Calculations on Cd2TeS (space group P-4m2) with HSE06 yield an optical permittivity ε_opt of 6.20, a refractive index (RI) of 2.49, a refractive index anisotropy (Δn) of 0.013, a below-gap reflectance of 0.182 and an electronic polarizability of 17.9 Å³ per formula unit.
With r2SCAN, we obtain for gallium nitride (GaN) (space group P63mc) (remark: a coarse k-mesh leaves it low) an optical relative permittivity ε_opt of 5.4. Measurements on GaN (wurtzite, P63mc) find an electronic permittivity of 5.35 (high-frequency).
Calculations on TaCoSmNaO6 (space group Pmn21) with r2SCAN yield an optical permittivity ε_opt of 6.12, a min. optical phonon freq. of 71 cm-1, a highest zone-centre phonon wavenumber with the longitudinal-optical (LO) correction of 934 cm-1, a maximum principal refractive index n_max of 2.57 and a max. principal BEC of Ta of 9.24 e.
Calculations on Ag2Ba3S4 (space group C2/m) with r²SCAN and r²SCAN+rVV10 yield an optical permittivity ε_opt of 5.68, an ε_ion of 9.28, a refractive index (RI) of 2.38, a refractive index anisotropy (Δn) of 0.028, a below-gap reflectance of 0.167 and an electronic polarizability of 34.3 Å³ per formula unit.
With HSE06, we obtain for Pb4IF7 (space group Cmcm) an optical permittivity ε_opt of 3.82, a refractive index (RI) of 1.96, a refractive index anisotropy (Δn) of 0.082, a below-gap reflectance of 0.105 and an electronic polarizability of 26.5 Å³ per formula unit.
With r²SCAN+U and HSE06, we obtain for LiVSi2O6 (space group C2/c) an optical permittivity ε_opt of 3.09, an ε_ion of 5.46, a refractive index (RI) of 1.76, a refractive index anisotropy (Δn) of 0.056, a below-gap reflectance of 0.076 and an electronic polarizability of 10.2 Å³ per formula unit.
With r²SCAN and HSE06, we obtain for TlCuAsO4 (space group C2/c) an optical permittivity ε_opt of 3.61, an ε_ion of 5.51, a refractive index (RI) of 1.90, a refractive index anisotropy (Δn) of 0.130, a below-gap reflectance of 0.096 and an electronic polarizability of 12.5 Å³ per formula unit.
Calculations on ZnMgSe2 (space group Pmn21) with HSE06 yield an optical permittivity ε_opt of 5.04, a refractive index (RI) of 2.24, a refractive index anisotropy (Δn) of 0.037, a below-gap reflectance of 0.147 and an electronic polarizability of 13.3 Å³ per formula unit.
With r2SCAN, we obtain for Ga2Si2O7 (space group P21/c) an optical permittivity ε_opt of 3.03, a lowest zone-center optical phonon frequency of 101 cm-1 and a highest zone-centre phonon wavenumber with the longitudinal-optical (LO) correction of 1236 cm-1.
Calculations on CdO (space group P63mc) with HSE06 yield an optical permittivity ε_opt of 4.78, a refractive index (RI) of 2.19, a refractive index anisotropy (Δn) of 0.013, a below-gap reflectance of 0.139 and an electronic polarizability of 4.34 Å³ per formula unit. Experimentally, CdO (Fm-3m) has an electronic permittivity of 5.4. Experimentally, CdO (NaCl type, Fm-3m) has a refractive index of 2.49 (average over various wavelengths).
Calculations on Ca2TiO4 (space group I4/mmm) with B3LYP yield an optical permittivity ε_opt of 4.30, a lowest zone-center optical phonon frequency of -50 cm-1 and a highest zone-centre phonon wavenumber with the longitudinal-optical (LO) correction of 800 cm-1.
With r2SCAN, we obtain for Na4OBr2 (space group I4/mmm) an optical permittivity ε_opt of 2.79, an ε_ion of 5.39, a refractive index (RI) of 1.67, a refractive index anisotropy (Δn) of 0.003, a below-gap reflectance of 0.063 and an electronic polarizability of 13.3 Å³ per formula unit.
Calculations on Ba3Ti3O12B2 (space group P-62m) with HSE06 yield an optical permittivity ε_opt of 4.21, a refractive index (RI) of 2.05, a refractive index anisotropy (Δn) of 0.147, a below-gap reflectance of 0.119 and an electronic polarizability of 31.6 Å³ per formula unit.